DFT results

At the PET-OMAD-S+D3(BJ) (machine-learned potential) level, half-Heusler ScNiSb ((001)-plane biaxial strain: +0.75%) shows a κl,avg (300 K) of 14.72 W m-1 K-1, a phonon thermal conductivity κph in the plane normal to c at 300 K of 14.59 W m-1 K-1, a phonon thermal conductivity along the c-axis at 300 K of 14.98 W m-1 K-1 and a direction-averaged lattice contribution to the thermal conductivity at 300 K with every element isotopically pure of 15.13 W m-1 K-1. Experimentally, unstrained ScNiSb (F-43m) has a thermal conductivity of 8.1 W/(m K) (295 K, measured total).

According to PET-MAD-S 1.6+D3(BJ) (machine-learned potential), a 2D slab of diindium pentatelluride (space group Cmc21) (1 ML) has a cleavage energy Ecl of 0.31 J/m².

According to r²SCAN+rVV10, RbTlBr2 (space group P4/mmm) has a V/N of 32.1 Å³ per atom.

According to r²SCAN+rVV10, CsCuCl3 (space group P-1) has a calculated electronic band gap of 0.61 eV. Experiment gives CsCuCl3 (perovskite) an optical gap of 2.2 eV (film, direct, UV-Vis Tauc plot).

According to r²SCAN+D4, averaged at 300 K, platinum dibromide (space group Pnnm) has a mean hole effective mass mh* of 1.86 m_0.

According to r²SCAN+rVV10, for the best-conducting or the mean polarisation, KCu8Se8 (space group P-3m1) has a lowest plasmon energy for the most conductive or the average polarisation of 2.01 eV.

According to r²SCAN, strontium diazenide (space group I4/mmm) has a maximum magnetic moment on an individual atom of 0.27 Bohr magnetons, a net magnetization of 0.00 T, an abs(P(EF)) of 0.0 % and a ferromagnetic stabilization energy relative to the lowest competing magnetic order of -65 meV per magnetic atom.

According to SevenNet-l3i5 (machine-learned potential), D022 titanium trialuminide ((001)-plane biaxial strain: +0.75%) has a V/N of 16.0 Å³ per atom.

At the r²SCAN level, CuMnRhO4 (space group Imma) shows a maximum magnetic moment on an individual atom of 2.76 Bohr magnetons, a net magnetization of 0.48 T and a ferromagnetic stabilization energy relative to the lowest competing magnetic order of 6 meV per magnetic atom. In experiments on CuMnRhO4 (spinel, Fd-3m), the saturation moment per atom is 0.336 μB.

At the r²SCAN level, LuReOs (space group Imma) (no spin) shows a ΔEf of -0.35 eV per atom.

According to GGA-PBEsol, Ti2NbC2N (space group I4mm) has an elastic stiffness c33 of 618.3 GPa, an elastic stiffness c44 of 182.3 GPa, a directionally averaged bare plasma frequency of 6.029 eV, an intraband plasma frequency ωp (E ∥ ab) of 6.123 eV, a ħω_p,c of 5.836 eV and a directionally averaged resistivity–mean free path product of 8.675 10⁻¹⁶ Ω m².

At the GGA-PBE level, lithium orthotantalate (space group Pmn21) shows a ΔEf of -2.49 eV per atom.

According to harmonic phonons (r²SCAN, with PBE+U+D3's Born charges), TlCrF3 (space group I4/mcm) has a r2SCAN wavenumber of the lowest Γ-point optical phonon (negative when imaginary) of 45 1/cm, a highest Γ-point phonon frequency without LO-TO splitting (r2SCAN) of 510 1/cm, a lowest wavenumber of the cell-doubling phonons calculated with r2SCAN (negative if imaginary) of 30 1/cm, a largest imaginary phonon frequency (r2SCAN, given as negative, 0 if none) of 0 1/cm, a maximum phonon frequency (r2SCAN) of 567 1/cm and a r2SCAN phonon frequency averaged over all modes of 191 1/cm.

According to PW91, zirconium trialuminide (space group Pm-3m) (constrained to the ZrIr3 lattice) has a calculated electronic band gap of 0.00 eV. As measured, unstrained ZrAl3 (tetragonal, I4/mmm) has a band gap of 0 eV (a metal, no gap).

At the vdW-DF level, ordered InSe0.5S0.5 (space group P-3m1) shows a mh* (harmonic average over directions) of 0.195 m_0.

At the GGA-PBE level, 9R Li (space group R-3m) shows a V/N of 20.3 Å³ per atom. Experiment gives Li (R-3m) a volume of 21.06 Å³/atom (20 K, diffraction).